When V14MoAl (space group Cmmm, orthorhombic) is calculated with r²SCAN, the first-neighbor distance r(V–V) is 2.49 Å, the shortest V–Mo bond length is 2.59 Å and the shortest V–Al bond length is 2.64 Å.
We ran r²SCAN on ordered CsCdBr0.5Cl2.5 (space group Cm, monoclinic) and found that its volumetric mass density is 4.123 g/cm^3, its avg. NN distance r_NN is 2.833 Å, its length of lattice vector a is 14.45 Å, its length of lattice vector b is 4.042 Å, its unit-cell parameter c is 10.31 Å and its ∠(a, c) of the conventional cell is 90.31 °.
We ran PET-MAD-S 1.6 (machine-learned potential) on Mg2STe (space group R3m) (+3% biaxial strain in the (0001) plane) and found that its cell volume per atom is 28.8 Å³ per atom.
When MgZr2Cu (space group P4mm) is calculated with r²SCAN, the hyperbolic bandwidth is 0.00 eV and the mean imaginary dielectric constant ε₂ due to interband transitions at wavelengths of 800 to 2500 nm is 41.
When Y3AgZn2 (space group P4/mmm) is calculated with r²SCAN (remark: metallic, and in good metals electrons carry most of the heat), the carrier thermal conductivity at 300 K according to the Wiedemann–Franz law is 16 W/mK, the ratio of bulk to shear moduli (K/G) is 1.97, the longitudinal wave speed c_L is 4.29 km/s, the v_t is 2.36 km/s, the average elastic wave velocity v_m is 2.63 km/s, the Θ_D is 276 K and the κ_L,min is 0.62 W/mK.
We ran r²SCAN on Ga5Ge3 (space group Pm) and found that its volumetric mass density is 5.64 g/cm^3, its E_compound − E_competing phases is 38 meV/atom, its atomisation energy per atom is 3.19 eV per atom and its density of states at the Fermi level is 0.18 per eV per atom.
We ran r2SCAN+rVV10 on Rb2TaBr4F2 (space group C2/m, monoclinic) and found that its electron effective mass along b is 9.3 m₀ and its a-axis electron effective mass is 13 m₀.
When ZrNi2Cu (space group Pmmn, orthorhombic) is calculated with r²SCAN, the L* value is 79, the CIELAB a* is 2, the b* value is 0.00 and the CIELAB chroma C* is 2.
When HfTaCo4 (space group F-43m, cubic) is calculated with r²SCAN, the saturation magnetization is 0.71 T and the spin polarization at the Fermi level is 43 %.
When SrMg5P4 (space group P-3m1, trigonal) is calculated with PBEsol, the bulk modulus is 61 GPa.
When Ag2InSiTe4 (space group Fmm2, orthorhombic) is calculated with r2SCAN+rVV10, the elastic modulus c44 is 15.2 GPa, the elastic modulus c55 is 18.7 GPa and the elastic modulus c66 is 9.7 GPa.
We ran r²SCAN on MgPd4Zn2Ge (space group P4/mmm) and found that its formation enthalpy is -0.54 eV per atom.
We ran r²SCAN on TaB (space group Cmcm) and found that its cell volume per atom is 11.2 Å³ per atom. When it is measured, the volume is 11.21 Å³/atom (diffraction).
When a random alloy of PtxTi1−xSe2 (x = 0.619) (space group P-3m1, trigonal) is calculated with r2SCAN+rVV10, the cell volume per atom is 22.3 Å³ per atom.
We ran r²SCAN on Ge2PN3 (space group P21) and found that its cell volume per atom is 12.2 Å³ per atom.
When the (10-10) SrGaAl surface (space group P-6m2, hexagonal) (outermost layer Sr, subsurface Ga) is calculated with r²SCAN, the WF is 2.58 eV.
When RuRhSn4 (space group I4/mcm, tetragonal) is calculated with r²SCAN, the unscreened Drude plasma energy is 4.34 eV, the lowest unscreened intraband plasma energy over electric-field directions is 3.51 eV, the lowest plasmon energy is 15.61 eV, the solar absorptance α_s (opaque) is 45 %, the luminous transmittance T_lum for a 10 nm thin film is 34 % and the hyperbolic bandwidth is 0.00 eV.
We ran r²SCAN on Y2Co3Ru3B4 (space group P2/m, monoclinic) and found that its Y 4d electron count per atom (filled states) is 2.1, its occupied Y 4d band center relative to the Fermi level is -2.58 eV, its Co 3d electron count per atom (filled states) is 7.8, its occupied Co 3d band center relative to the Fermi level is -2.10 eV, its Ru 4d electron count per atom (filled states) is 7.3 and its occupied Ru 4d band center relative to the Fermi level is -2.76 eV.
We ran r2SCAN+U on NaPuCl5 (space group C2/c) and found that its spin splitting between the valence band edges is 0.21 eV and its absolute difference between majority- and minority-spin CBM energies is 1.10 eV.
When Bi3As5Te6 (space group Pm, monoclinic) (+2% isotropic strain within the (001) plane) is calculated with r²SCAN, the strain energy per atom is 4.725 meV/atom and the mean in-plane normal stress in the tension-positive convention is 1.238 GPa.
We ran HSE06 + spin-orbit coupling on electrons in CaTi(PO4)2 (space group C2/m, monoclinic) and found that its (PF/τ)_max (300 K) is 18 ×10¹⁰ W/(m K² s), its (PF/τ)_max (600 K) is 23 ×10¹⁰ W/(m K² s) and its (PF/τ)_max (900 K) is 24 ×10¹⁰ W/(m K² s).
When ordered InAs0.5Sb0.5 (space group Pmn21, orthorhombic) is calculated with r²SCAN, the minimum optical phonon frequency ω_min at the Γ point (imaginary modes negative) is 40.31 cm-1, the mean phonon thermal conductivity κ_ph at a temperature of 300 K is 11.41 W/mK and the directionally averaged lattice thermal conductivity at 300 K without isotope scattering is 11.44 W/mK.
We ran r2SCAN+rVV10 on Cs2RaI4 (space group C2/m, monoclinic) and found that its ΔE_hull is 57 meV/atom, its atomisation energy per atom is 3.15 eV per atom, its volumetric mass density is 4.60 g/cm^3 and its formation energy E_f calculated with spin–orbit coupling (SOC) is -1.843 eV per atom.
When Ir3AuZn4 (space group I4/mmm, tetragonal) is calculated with r²SCAN, the elastic modulus c11 is 335 GPa, the elastic modulus c12 is 109 GPa, the elastic modulus c13 is 177 GPa, the elastic modulus c33 is 259 GPa, the elastic modulus c44 is 108 GPa and the elastic modulus c66 is 33.2 GPa.